Simulation summary

monoclinic AgBiO2 [P21/m], temperature: 600 K
functional: r2SCAN+rVV10
heat-carrier mean free path (median): 9.0 nm
median group velocity of heat-carrying phonons: 1.8 km s⁻¹
median τ_ph (heat carriers): 5.6 ps

RbCe2Br8 [P-1]
functional: r2SCAN+U
volume magnetization μ_0M: 0.028 T
spin polarisation at the Fermi level: 100 %

orthorhombic Au3Bi3Sn2 [Cmcm]
functional: r2SCAN+rVV10
principal component of the electric field gradient at the tin site: -9.06 ×10²¹ V/m²
η of the EFG at Sn: 0.70

CrMn6Co5 [Cmmm]
functional: r²SCAN
mean Bader basin volume V_Bader of Cr: 11.7 Å3
mean Bader basin volume V_Bader of Mn: 11.0 Å3
mean Bader basin volume V_Bader of Co: 12.8 Å3

La4ZnGa3 [I4/mmm], Ga and Zn on each other's sites, charge: 0
functional: r²SCAN
swap energy ΔE_swap for two nearby atoms: 0.01 eV

trigonal CaO6TeTi [P312]
functional: r²SCAN
O c-axis RMS displacement at 298 K: 0.088 Å
square root of the mean-square displacement (MSD) of O along an axis normal to c at 298 K: 0.084 Å

Ta2W3 [I4/mmm], (001) surface
functional: r²SCAN
WF: 4.07 eV

monoclinic Au7Ga4Y3 [C2/m]
functional: r²SCAN
hyperbolic window width: 0.00 eV
mean imaginary part of the interband dielectric function from 800 to 2500 nm: 43

monoclinic BaK2Te4Th [P2/m]
functional: r2SCAN+rVV10
conduction-band density-of-states effective mass: 0.94 m₀
electron effective density of states (Nc) at 300 K: 2.3e+19 cm⁻³
energy offset of the second conduction band from the first: 0.73 eV
hole effective mass m_p*: 0.82 m₀
valence-band density-of-states effective mass: 1.0 m₀
effective density of states for holes at T = 300 K: 2.7e+19 cm⁻³

CdLa3O [Pm-3m], +1% uniaxial strain along [110]
functional: r²SCAN
remark: doubtful
density of states within about 0.2 eV of the Fermi energy: 0.625 states/eV per atom

FeCo5 [P4/mmm], (110) surface, 10.4 Å film
functional: PBEsol
calculated bandgap: 0.00 eV

cubic CuInPdZr [F-43m]
functional: r²SCAN
remark: metallic, and in good metals electrons carry most of the heat
B/G: 3.24
v_l: 4.68 km s⁻¹
shear wave velocity: 2.19 km s⁻¹
mean sound speed: 2.46 km s⁻¹
Debye temperature θ_D: 285 K
minimum phonon thermal conductivity: 0.76 W m-1 K-1

tetragonal ordered K0.5Na0.5LiSe [P4mm]
functional: r2SCAN+D3(BJ)
calculated smallest valence-to-conduction band gap at the same k-point: 2.994 eV

tetragonal AgIn5Se8 [P-42m], (001) face
functional: r2SCAN+rVV10
surface energy σ: 0.30 J/m2

WMoP2Sb2 [Cm], Te substituting for Sb (next to 1 Mo, 1 P and 2 W), 12.5% Te
functional: r²SCAN
density of states within about 0.4 eV of the Fermi energy: 0.267 states/eV per atom

SrAlPuO6 [P-31c]
functional: r2SCAN+U
ΔH_f: -2.81 eV per atom

orthorhombic CoPt5Sc6 [Cmmm]
functional: r²SCAN
normalized volume derivative of the magnetic moment, (V/M)(dM/dV): 0.86
bulk modulus B: 141 GPa

monoclinic AgInTe3Zn [Cm]
functional: r2SCAN+rVV10
E(VB) − E(VB−1): 0.27 eV

cubic Ag5Sr [F-43m], at the lattice parameters of CaAg5
functional: HSE06
lowest optical phonon frequency at Γ (imaginary shown as negative): 58.35 cm-1

PbGe2Br6 [C2/m]
functional: rVV10
lowest optical phonon frequency at Γ (imaginary shown as negative): 15.44 cm-1

I-43d Bi4Ge3O12(110) on P-3m1 SrMg2N2(10-11)
functional: r2SCAN+rVV10
minimum interfacial distance: 1.84 Å

cubic Er6Mn23 [Fm-3m]
functional: r²SCAN
single-crystal elastic constant C11: 151 GPa
single-crystal elastic constant C12: 29.8 GPa
single-crystal elastic constant C44: 64.6 GPa

monoclinic Ba2MnO8P2 [P21/c]
functional: r2SCAN+U
principal component of the electric field gradient at the manganese site: 3.36 ×10²¹ V/m²
η of the EFG at Mn: 0.66
magnitude of e²qQ/h at the Mn site: 26.8 MHz
position of the highest-frequency peak in the manganese NQR spectrum: 7.51 MHz

orthorhombic BaGa3LaO7 [Cmm2]
functional: r²SCAN
phononic thermal conductivity κ_ph parallel to the crystallographic a axis at 300 K from the BTE at the r2SCAN level: 1.97 W m-1 K-1
r2SCAN lattice thermal conductivity κ_L in the b direction at 300 K from the phonon Boltzmann equation: 1.68 W m-1 K-1
c-axis lattice thermal conductivity at 300 K from the Boltzmann transport equation with r2SCAN: 1.82 W m-1 K-1
κ-weighted median phonon MFP (r2SCAN, BTE, 300 K): 17.6 nm
isotropic average of the lattice thermal conductivity tensor at 300 K without isotopic disorder (phonon Boltzmann equation, r2SCAN meta-GGA): 1.83 W m-1 K-1
four-phonon contribution to the total scattering rate of heat-carrying phonons at 300 K (BTE, r2SCAN): 17.9 %

Sr2Pd3Al4Si [P-4m2]
functional: r²SCAN
density of states at the Fermi energy: 0.51 per eV per atom

orthorhombic GeS(001) covered by cubic AcH2(111)
functional: r2SCAN+rVV10 with HSE06 band edges
remark: this method failed a lab check: a barrier's change between two metals on one substrate
Φ_Bn: 0.94 eV
Φ_Bp: 0.75 eV

cubic Ga4Nb [Im-3m], double counting: fixed, bands: pbesol, kelvin: 600
functional: PBEsol+DMFT at 600 K with a fixed double counting
relative DMFT spectral weight of the magnetic ions at the poorer gap edge (taken as 0 for no gap or a gap set by a wide band): 0.00 %

monoclinic ISbTe [C2/m]
functional: r2SCANh
average volume per atom: 37.7 Å3/atom
experiment: volume = 34.63 Å³/atom (diffraction)

CaGeF6 [Fm-3m]
functional: r²SCAN
hull distance: 7 meV per atom
atomisation energy per atom: 4.70 eV per atom
ρ: 2.85 g/cm3

tetragonal AuPdV [I4mm]
functional: r²SCAN
mean Bader charge on vanadium atoms: 1.09 e
mean Bader charge on palladium atoms: -0.52 e
mean Bader charge on gold atoms: -0.56 e

tetragonal C4Cr5Nb3 [P4mm], spin-unpolarized
functional: optPBE-vdW
remark: doubtful: it includes the strain energy of another functional's geometry
energy relative to the FM-initialized state: 39.36 meV per Cr atom

trigonal BInN2 [P3m1]
functional: WC
average volume per atom: 10.4 Å3/atom